crystal, space group, system, theory, remark, result, experiment
cinnabar-type HgSe, P3221, -, r2SCAN+D4, -, density 8.68 g/cm³; energy above competing phases -157 meV/atom, "HgSe (sphalerite, F-43m): density 8.25 g/cm³"
Cs2Ce2MgSe6, C2/m, -, r2SCAN+rVV10, -, electron density of states mass 27 m_e; effective density of conduction states at 300 K 3.5e+21 per cm³; distance to the next conduction band 0.00 eV; hole mass 2.8 m_e; hole density of states mass 7.4 m_e; effective density of valence states at 300 K 5.1e+20 per cm³, -
barium zinc niobate, P-3m1, "barium-site vacancy, 2d site at (1/3, 2/3, 0.34), at the chemical potential limit minimizing the defect formation energy", r2SCAN with HSE06 band edges, further charges may be stable, formation energy with Fermi level in mid gap 0.97 eV, -
Rb2CdPb, Cmcm, "indium on the lead site, 1 out of 8", DFT (r2SCAN), -, lattice constant a 11.43 Å; lattice constant b 8.903 Å; lattice constant c 6.782 Å; mean distance from the doped site to its 2 nearest neighbours 2.825 Å; change in volume per atom 0.120 %, -
Sc3LiAl2, P4/mmm, -, DFT-PBEsol, -, lowest optical phonon at the zone centre (negative if imaginary) 108.1 cm⁻¹, -
CaTiSe3, P63/mmc, -, r2SCAN+rVV10, -, volume 23.7 Å³ per atom, -
strontium gallate, P21/c, "hydrogen interstitial, growth conditions giving the lowest defect formation energy", r2SCAN with HSE06 band edges, -, formation energy with Fermi level in mid gap 0.21 eV, -
olivine-type cadmium orthogermanate, -, single point on the r2SCAN geometry, hybrid DFT (HSE06), -, calculated least direct gap 2.81 eV, -
PaAs2(001) [P4/nmm]/NiO(100) [Fm-3m] interface, -, -, r2SCAN+rVV10, this method failed a lab check: work of separation, work of separation 1.39 J/m², -
LaZr2Ga2, Fmmm, -, DFT-PBEsol, -, lattice constant a 6.031 Å; lattice constant b 6.026 Å; lattice constant c 12.55 Å; density 6.708 g/cm³; mean distance to the nearest neighbour 2.798 Å; mean distance from Zr to its 8 nearest neighbours 2.928 Å, -
PbTcCl6, C2/m, -, r2SCAN+rVV10 shifted to the HSE06 gap, -, onset of direct absorption at 1 per μm 2.89 eV; calculated onset above band gap 0.07 eV; onset of direct absorption at 10 per μm 2.95 eV; direct absorption at 589 nm 0.00 per μm; efficiency of an ideal solar cell 0.5 μm thick by direct absorption 5.7 %, -
SrNiPdP2, I-4m2, -, DFT (r2SCAN), -, "electrons per atom (filled shells, Ni 3d) 9.0; band centre from the Fermi level (filled shells, Ni 3d) -1.72 eV; electrons per atom (filled shells, Pd 4d) 9.3; band centre from the Fermi level (filled shells, Pd 4d) -3.87 eV; electrons per atom (filled shells, P 3p) 3.9; band centre from the Fermi level (filled shells, P 3p) -4.31 eV", -
CdZnSe2, P-4m2, -, r2SCAN+SOC, -, undoped Seebeck coefficient (900 K) -514 μV/K, -
NiPt3Si4, P21/m, -, DFT (r2SCAN), -, states at the Fermi level per eV per atom of its element (Ni 3d) 0.39; states at the Fermi level per eV per atom of its element (Pt 5d) 0.17; states at the Fermi level per eV per atom of its element (Si 3p) 0.18, -
YZrAs2, R-3m, -, DFT (r2SCAN), -, "electrons per atom (filled shells, Y 4d) 2.1; electrons per atom (filled shells, Zr 4d) 2.9; band centre from the Fermi level (filled shells, Zr 4d) -3.22 eV; electrons per atom (filled shells, As 4s) 1.5; band centre from the Fermi level (filled shells, As 4s) -11.50 eV; electrons per atom (filled shells, As 4p) 3.9", -
Pd2Pt9Au, P4/mmm, -, DFT (r2SCAN), -, net moment 0.11 μB per atom, -
VCrW, I4mm, -, DFT-PBEsol, -, energy of formation -0.06 eV per atom, -
Sr2Sb2O2S3, C2/m, "(001) facet, half a plane of S termination above Sb, from the bulk band edges", DFT (r2SCAN), -, surface electron affinity 3.85 eV, -
C7H8BrCuNO, P-1, -, r2SCAN+rVV10 shifted to the HSE06 gap, -, refractive index at long wavelengths 1.80; electronic permittivity 3.25; refractive index at 589 nm 1.86; birefringence at long wavelengths 0.255; birefringence at 589 nm 0.306; Abbe number 18, -
cubic BaSnO3, Pm-3m, holes, HSE06+SOC, -, Seebeck coefficient at 300 K (doping 1e+18 per cm³) 729 μV/K; Seebeck coefficient at 300 K (doping 1e+19 per cm³) 531 μV/K; Seebeck coefficient at 300 K (doping 1e+20 per cm³) 335 μV/K; Seebeck coefficient at 300 K (doping 1e+21 per cm³) 151 μV/K, -
BaCoSiO4, P63, -, r2SCAN+U+rVV10, -, bulk modulus 78 GPa, -
Sb2Te2Se, P-3m1, -, r2SCAN+rVV10, -, calculated band gap 0.25 eV, "Sb2Te2Se (alloy, R-3m): band gap 0.38 eV (4.2 K, infrared transmission)"
La11Ni4Sn6, C2/m, -, DFT (r2SCAN), -, mean Bader basin volume (La) 26.9 Å³; mean Bader basin volume (Ni) 20.3 Å³; mean Bader basin volume (Sn) 41.0 Å³, -
Ba8Ag2Au3, Cmmm, -, DFT (r2SCAN), -, energy of formation -0.43 eV per atom, -
CsSnGaF6, P1, -3.6% uniaxial strain along [001], DFT-PBEsol, without LO-TO splitting, top optical phonon 528 cm⁻¹, -
magnesium silicon arsenide, P-42c, (102) facet, DFT (r2SCAN), may be polar, surface energy 0.70 J/m², -
Al2Se2Te, I41md, uniaxial [100] strain of -4.5%, PBE0, -, calculated band gap 3.81 eV, -
K2SnCl6(100) [Fm-3m]/K2PdCl4(001) [P4/mmm] interface, -, -, r2SCAN+rVV10, -, work of separation 0.568 J/m²; shortest distance across 3.24 Å; interface dipole 0.766 eV, -
Y3Cu2Ga7, Cmmm, -, DFT (r2SCAN), -, interband ε2 (0.5 eV) 49; interband ε2 (0.75 eV) 45; interband ε2 (1 eV) 40; interband ε2 (1.25 eV) 37; interband ε2 (1.5 eV) 30; interband ε2 (2 eV) 19, -
Sr3Cu2Cd2Sb4, P-3m1, -, hybrid DFT (HSE06), -, calculated band gap 0.69 eV, -
GaBP2, P-4m2, -, DFT-PBEsol, -, energy of formation -0.20 eV per atom, -
GdTeCl, P4/nmm, -, hybrid DFT (HSE06), -, calculated least direct gap 1.13 eV; calculated band gap with spin-orbit coupling 0.87 eV, -